Task: estimate the r2SCAN meta-GGA result for SrCo2Ge2 (strontium cobalt germanide) (I4/mmm, No. 139).
Answer: ΔE_hull 0.0 meV/atom, atomization energy per atom 4.16 eV per atom, DOS at the Fermi level 0.29 per eV per atom, bare linear specific-heat coefficient γ_b 3.40 mJ/(mol K²) and density 6.50 g/cm³

When Sr3(PO4)2 (R-3m) is measured, the standard entropy is 70 cal/(mol K).
Q: What does r2SCAN meta-GGA give for palmierite-type Sr3(PO4)2?
A: The vibrational entropy S_vib at T = 50 K is 22 J/(mol K), the vibrational entropy S_vib at T = 100 K is 78 J/(mol K), the vibrational entropy S_vib at T = 200 K is 183 J/(mol K), the vibrational entropy S_vib at T = 298 K is 266 J/(mol K), the vibrational entropy S_vib at T = 600 K is 448 J/(mol K) and the vibrational entropy S_vib at T = 1000 K is 601 J/(mol K).

Task: estimate the r2SCAN, harmonic, at constant volume result for Sc2MgO (scandium magnesium oxide) (P6_3/mmc, No. 194).
Answer: harmonic phonon specific heat C_ph at 298 K using the r2SCAN functional 87.6 J/(mol K)

Experimentally, Y2Si2O7 (C2/m) has a linear thermal expansion coefficient of 4.73 10⁻⁶/K (powder, 298.15 to 1773.15 K, high-temperature X-ray diffraction).
Task: estimate the DFT (PBEsol) result for beta-Y2Si2O7 (C2/m).
Answer: isotropically averaged linear thermal expansion coefficient (TEC) at 300 K 1.108 10⁻⁶/K, Gruneisen gamma at 300 K 0.211, Cp (300 K) 190.4 J/(mol K) and entropy (298.15 K) 186.9 J/(mol K)

Task: estimate the r2SCAN meta-GGA result for d-type KCuF3.
Answer: vibrational entropy S_vib at T = 50 K 11.5 J/(mol K), vibrational entropy S_vib at T = 100 K 44.0 J/(mol K), vibrational entropy S_vib at T = 200 K 102.0 J/(mol K), vibrational entropy S_vib at T = 298 K 144.0 J/(mol K), vibrational entropy S_vib at T = 600 K 226.0 J/(mol K) and vibrational entropy S_vib at T = 1000 K 288.5 J/(mol K)

Q: What does r2SCAN+rVV10 give for TaS4 (tantalum sulfide) (C2/c, No. 15)?
A: The vibrational entropy S_vib at T = 50 K is 16.0 J/(mol K), the vibrational entropy S_vib at T = 100 K is 42.5 J/(mol K), the vibrational entropy S_vib at T = 200 K is 94.5 J/(mol K), the vibrational entropy S_vib at T = 298 K is 134.5 J/(mol K), the vibrational entropy S_vib at T = 600 K is 215.0 J/(mol K) and the vibrational entropy S_vib at T = 1000 K is 277.0 J/(mol K).

Q: What does r2SCAN meta-GGA give for SrPtWO6 (P312)?
A: The Cv (T = 50 K) is 36.0 J/(mol K), the Cv (T = 100 K) is 77.4 J/(mol K), the Cv (T = 200 K) is 134.1 J/(mol K), the Cv (T = 298 K) is 169.2 J/(mol K), the Cv (T = 600 K) is 207.0 J/(mol K) and the Cv (T = 1000 K) is 217.8 J/(mol K).

Task: estimate the PBEsol+DMFT result for CaCoNiGe2 (calcium cobalt nickel germanide) (I-4m2, No. 119).
Answer: γ 14.705 mJ/(mol K²)

Q: What does r2SCAN meta-GGA give for PrPS (Pnma, No. 62)?
A: The vibrational entropy S_vib at T = 50 K is 7.2 J/(mol K), the vibrational entropy S_vib at T = 100 K is 26.1 J/(mol K), the vibrational entropy S_vib at T = 200 K is 61.8 J/(mol K), the vibrational entropy S_vib at T = 298 K is 87.6 J/(mol K), the vibrational entropy S_vib at T = 600 K is 137.4 J/(mol K) and the vibrational entropy S_vib at T = 1000 K is 174.9 J/(mol K).

Q: What does r2SCAN meta-GGA give for TiVInC (P-6m2)?
A: The ΔE_hull is 7 meV/atom, the atomization energy per atom is 5.45 eV per atom, the DOS at the Fermi level is 0.42 per eV per atom, the bare linear specific-heat coefficient γ_b is 3.92 mJ/(mol K²) and the density is 6.62 g/cm³.

Task: estimate the r2SCAN meta-GGA result for RhAsP (P2_1/c, No. 14).
Answer: vibrational entropy S_vib at T = 50 K 3.0 J/(mol K), vibrational entropy S_vib at T = 100 K 15.9 J/(mol K), vibrational entropy S_vib at T = 200 K 46.5 J/(mol K), vibrational entropy S_vib at T = 298 K 71.1 J/(mol K), vibrational entropy S_vib at T = 600 K 119.7 J/(mol K) and vibrational entropy S_vib at T = 1000 K 157.2 J/(mol K)

Q: What does PBEsol+DMFT give for TaRuPt4 (F-43m)?
A: The γ is 28.146 mJ/(mol K²).